Formula & Symmetry & Case & observed & Method & Remark & Result \\
\hline
SrPtO3 & Cmcm & holes & - & HSE06 + SOC & - & S (600 K, doping 1e+18 cm⁻³) 815 μV/K; S (600 K, doping 1e+19 cm⁻³) 617 μV/K; S (600 K, doping 1e+20 cm⁻³) 418 μV/K; S (600 K, doping 1e+21 cm⁻³) 220 μV/K \\
Ca2FePdO6 & C2/m & - & - & r2SCAN+U & has imaginary modes; without LO-TO splitting & top zone-centre optical mode 601 cm^-1 \\
ilmenite-type magnesium titanate & - & - & bulk modulus = 161 GPa (single crystal, high-pressure single-crystal X-ray diffraction) & the RPA on the bulk modulus (on r2SCAN's orbitals) & - & bulk modulus in the random-phase approximation 177 GPa \\
beta-BaHfP$_{2}$O$_{8}$ & - & - & - & HSE06+BSE & - & binding energy of the first direct exciton 1.218 eV; first bright exciton energy E$_{X}$ 5.465 eV; onset energy of strong light absorption (abs. coeff. 10/μm) 5.344 eV; reflectance R at λ = 589 nm 7.413 %; optical constant n at 589 nm 1.748 \\
Mn$_{5}$Co$_{6}$Si & Immm & - & - & DFT (PBEsol) & - & volume per atom 11.0 Å³/atom \\
amorphous Ge16As9Si7Se68 & - & - & - & r2SCAN+rVV10 & a learned potential made the glass & harmonic phonon specific heat at 100 K 0.218 J/(g K); harmonic phonon specific heat at 150 K 0.265 J/(g K); harmonic phonon specific heat at 200 K 0.291 J/(g K); harmonic phonon specific heat at 250 K 0.305 J/(g K); harmonic phonon specific heat at 300 K 0.314 J/(g K); harmonic phonon specific heat at 400 K 0.323 J/(g K) \\
Ag2InGaTe2Se2 & C2 & - & - & HSE06 with spin-orbit coupling where it matters, averaged at 300 K, over all directions & - & average hole effective mass (HSE06) 0.57 mₑ \\
Li$_{14}$Mn$_{2}$Se$_{9}$ & P$\bar{3}$ & - & - & r2SCAN meta-GGA & - & conduction-band effective mass parallel to the ab plane 1.0 mₑ; electron effective mass along the c axis 1.2 mₑ \\
CaV3O5 & Cmcm & start: HSE06 & - & DFT (HSE06) & - & E$_{g}$ (HSE06 starting point for G₀W₀) 0.78 eV \\
Mg2NiIn8 & P4/mmm & - & - & r2SCAN, at 300 K with vibrations & - & mean atomic volume at T = 300 K (r²SCAN, lattice vibrations included) 23.40 Å³/atom \\
Sn3O4 & P21/c & - & - & r2SCAN+rVV10 & - & E$_{exf}$ 25.4 meV Å⁻² \\
AsS2 & C2 & - & - & rVV10 & - & lowest zone-center optical phonon frequency (negative if imaginary) 32.10 cm^-1 \\
FrNb(AsO4)2 & C2/m & - & - & r2SCAN meta-GGA & - & energy separation ΔE to the next valence band 0.01 eV \\
Fr2RbV3F12 & R-3 & - & - & r2SCAN+U & - & energy offset ΔE to the next same-spin valence band 0.00 eV \\
AgMnVO4 & Pnma & - & - & r2SCAN+U and HSE06 & - & wavenumber of the most intense infrared band 792 cm^-1; absolute infrared intensity of the most intense band 1394 km/mol; ΣI_IR 5339 km/mol; largest ω$_{LO}$ among the polar modes 901 cm^-1 \\
Pd$_{3}$Pt$_{3}$Al$_{2}$ & Pmmm & - & - & r2SCAN meta-GGA & - & Fermi-level DOS projected onto Pd 4d orbitals (per eV per Pd atom) 0.88; Fermi-level DOS projected onto Pt 5d orbitals (per eV per Pt atom) 0.88; Fermi-level DOS projected onto Al 3p orbitals (per eV per Al atom) 0.11 \\
Ag$_{2}$CuIn & P3m1 & at 4 GPa & - & WC & doubtful & electronic DOS in a window of about ±0.2 eV centered on the Fermi energy 0.260 states/eV per atom \\
LaY$_{3}$ & P6$_{3}$/mmc & - & - & r2SCAN meta-GGA & - & single-crystal elastic constant C11 67.8 GPa; single-crystal elastic constant C12 24.9 GPa; single-crystal elastic constant C13 15.0 GPa; single-crystal elastic constant C33 76.6 GPa; single-crystal elastic constant C44 22.0 GPa \\
Rb$_{2}$NaTaSe$_{4}$ & Fddd & - & - & r2SCAN+rVV10 & - & number of electrons in occupied 4p states per Rb atom 6.0; normalized first moment of the occupied Rb 4p projected density of states about the VBM -10.93 eV; number of electrons in occupied 5d states per Ta atom 3.7; number of electrons in occupied 4p states per Se atom 4.8; normalized first moment of the occupied Se 4p projected density of states about the VBM -1.63 eV \\
La$_{3}$Pd$_{4}$Zn$_{2}$ & C2/m & - & - & r2SCAN meta-GGA & - & mean Bader effective charge Q$_{B}$ of La 1.50 e; mean Bader effective charge Q$_{B}$ of Pd -1.08 e; mean Bader effective charge Q$_{B}$ of Zn -0.09 e \\
Mo$_{0.75}$W$_{0.25}$S$_{2}$/MoTe$_{2}$ bilayer & - & - & - & r2SCAN+rVV10 with HSE06 band edges & this method failed a lab check: barrier for holes & valence band lineup (MoTe$_{2}$ measured from Mo$_{0.75}$W$_{0.25}$S$_{2}$) 1.01 eV \\
CaLaZn$_{2}$ & Fm$\bar{3}$m & - & - & r2SCAN meta-GGA & - & G 26.9 GPa; elastic modulus 67.3 GPa; Poisson ratio 0.25; mass per unit volume 5.06 g/cm³; modulus of hydrostatic compression 44.8 GPa; A$_{U}$ 0.25 \\
Y$_{2}$Pd$_{3}$ZnSn$_{4}$ & P$\bar{4}$m2 & - & - & r2SCAN meta-GGA & - & mean Bader effective charge Q$_{B}$ of Y 1.74 e; mean Bader effective charge Q$_{B}$ of Pd -1.05 e; mean Bader effective charge Q$_{B}$ of Zn 0.03 e; mean Bader effective charge Q$_{B}$ of Sn -0.09 e \\
C13H14CuN4O2S & P-1 & - & - & r2SCAN+rVV10 & - & hole effective mass m$_{h}$* at 19° from [001] 1.6 mₑ; effective hole mass along a direction 22 degrees from the crystallographic b axis 4.5 mₑ \\